Computed values

compound, symmetry, system, theory, remark, result, expt.
trigonal Zn8NbHf3, "P3m1, No. 156", -, r2SCAN meta-GGA, -, plasma frequency 2.74 eV; rms Fermi velocity 3.23 ×10⁵ m/s; resistivity times mean free path 23.1 ×10⁻¹⁶ Ω m²; lowest plasma frequency 2.45 eV; highest plasma frequency 2.87 eV; resistivity times mean free path along best axis 20.8 ×10⁻¹⁶ Ω m², -
orthorhombic Rh2CrTi3, "Cmmm, No. 65", -, r2SCAN meta-GGA, -, shear modulus 85.2 GPa; Young's modulus 224 GPa; Poisson ratio 0.31; density 7.79 g/cm³; hydrostatic bulk modulus 201 GPa; universal anisotropy index 0.34, -
orthorhombic ordered CdSe0.25S0.75, "Cmmm, No. 65", -, mTASK, -, calculated smallest direct gap 0.967 eV, -
C4H3N3, Pc, at 1.5 GPa, HSE06+D3(BJ), -, volume 9.7 Å³/atom, "C4H3N3 (Pc) at ambient pressure: volume = 10.74 Å³/atom (158 K, diffraction)"
orthorhombic MnLa2N3, "Immm, No. 71", -, r2SCAN meta-GGA, -, rms displacement along one axis at 298 K (La) 0.066 Å; rms displacement along one axis at 298 K (Mn) 0.068 Å; rms displacement along one axis at 298 K (N) 0.083 Å, -
orthorhombic Be4OS3, "Pmn21, No. 31", -, r2SCAN meta-GGA, -, net moment 0.00 μB/atom, -
trigonal ZrP2O6F2, "P-3m1, No. 164", -, r2SCAN+rVV10, -, isochoric specific heat at 298 K 0.630 J/(g K), -
PdS (001) with a Pt (100) overlayer, -, -, r2SCAN+rVV10, -, shortest distance across 2.24 Å; interface dipole 0.48 eV, -
triclinic ordered In0.75Al0.25P0.5As0.5, "P1, No. 1", keeping the In3AlP2Sb2 lattice, HSE06 hybrid DFT, -, calculated smallest direct gap 0.700 eV, -
Cl as an interstitial at the interface of In0.5Al0.5As on InP(001), -, 1.43×10¹⁴ per cm², HSE06 hybrid DFT, a nearly equal site gives another shift, segregation energy (from the interior of In0.5Al0.5As) 0.10 eV; shift of the band offsets (In0.5Al0.5As less InP) -0.06 eV, -
tetragonal ordered Mg0.25Zn0.75Ag, "P4/mmm, No. 123", -, r2SCAN meta-GGA, -, states at the Fermi level 0.24 per eV per atom, -
orthorhombic Zn2Fe(001), "Cmcm, No. 63", -, r2SCAN meta-GGA, -, work function 4.62 eV, -
orthorhombic Rh5Mo4V, "Pmmm, No. 47", -, r2SCAN meta-GGA, -, reflectance (450 nm) 67 %; reflectance (550 nm) 66 %; reflectance (633 nm) 67 %; reflectance (650 nm) 67 %, -
cubic InCuAgMg, "F-43m, No. 216", "Zn_In, on 1 of 8 sublattice sites", DFT (PBEsol), doubtful, substitution energy -0.15 eV, -
monoclinic WMg2AgO6, "P21/c, No. 14", -, r2SCAN meta-GGA, -, Neel temperature 51 K; mean field temperature 79 K; Curie Weiss temperature -53 K; magnon bandwidth 53 meV; fastest magnon speed 34 km/s; slowest magnon speed 4.2 km/s, -
tetragonal AgNi4Y2Ge3, "P-4m2, No. 115", -, r2SCAN meta-GGA, -, mean Bader charge (Y) 1.78 e; mean Bader charge (Ni) -0.46 e; mean Bader charge (Ag) -0.40 e; mean Bader charge (Ge) -0.44 e, -
Ni(001) on Sn-ended CaSnO3(010) (orthorhombic perovskite structure), -, -, r2SCAN+rVV10, -, spacing 1.61 Å, -
Sc4Rh3Pt, R-3m, -, r2SCAN meta-GGA, -, states at the Fermi level 0.54 per eV per atom, -
Na3Ca2NbS6, C2/m, -, r2SCAN meta-GGA, -, electron mass (at 3° from a) 1.1 m_e; electron mass (along b) 1.3 m_e; electron mass (at 3° from the normal to the ab plane) 1.7 m_e, -
triclinic InZn8Mg3Te12(001), "P1, No. 1", -, r2SCAN meta-GGA, -, surface energy 0.27 J/m2, -
HfWCu4, F-43m, -, DFT (PBEsol), -, lowest optical phonon at the zone centre (negative if imaginary) 101.8 cm⁻¹, -
monoclinic LuP3O9, "Cc, No. 9", -, r2SCAN meta-GGA, signs depend on the cell's orientation, piezoelectric strain coefficient (d11) -0.6 pC/N; piezoelectric strain coefficient (d12) -2.0 pC/N; piezoelectric strain coefficient (d13) -1.0 pC/N; piezoelectric strain coefficient (d15) -1.3 pC/N; piezoelectric strain coefficient (d24) 4.1 pC/N; piezoelectric strain coefficient (d26) 1.2 pC/N, -
triclinic GeV2O6, "P-1, No. 2", -, r2SCAN+U, -, elastic constant (C44) 41.3 GPa; elastic constant (C55) 123 GPa; elastic constant (C66) 77.1 GPa; elastic constant (C14) 21.7 GPa; elastic constant (C15) 20.8 GPa; elastic constant (C16) -18.6 GPa, -
CuPd3O6, Cmmm, -, "Meep, on r2SCAN+U", -, wire-grid extinction ratio at 248 nm 18.5 dB; wire-grid transmittance at 248 nm 43 %, -
rhombohedral SrZr4As6O24, "R-3, No. 148", -, r2SCAN meta-GGA, -, nearest neighbours (As–O) 1.67 Å; nearest neighbours (Zr–O) 2.02 Å; nearest neighbours (Sr–O) 2.60 Å, -
cubic Ba4GeAs4(211), "P-43n, No. 218", -, r2SCAN+rVV10, -, surface energy 0.79 J/m2, -
BaGaGe, P63/mmc, -, r2SCAN+SOC, -, density of states within about 0.4 eV of the Fermi level 0.415 states/eV per atom, -
monoclinic CaZn2O10P2, "C2/c, No. 15", -, r2SCAN meta-GGA, -, distance to the next valence band of its spin 0.00 eV, -
MoCo, P21/m, (014) surface, DFT (PBEsol), -, surface energy 2.94 J/m2, -
TiWSi, Pnma, -, r2SCAN meta-GGA, -, field gradient Vzz (Si) -2.47 ×10²¹ V/m²; field gradient's asymmetry (Si) 0.26, -
orthorhombic NpLi2O3, "Cmmm, No. 65", -, r2SCAN+U, -, nearest neighbours (Li–O) 1.89 Å; nearest neighbours (Np–O) 2.23 Å, -
Al3Sc(111) on Ta-ended Ta2N(10−11) (ε-Fe2N structure), -, -, r2SCAN+rVV10, this method failed its lab check, work of separation 3.81 J/m²; work of adhesion (at most twice the metal's surface energy) 3.00 J/m²; contact angle 0 degrees, -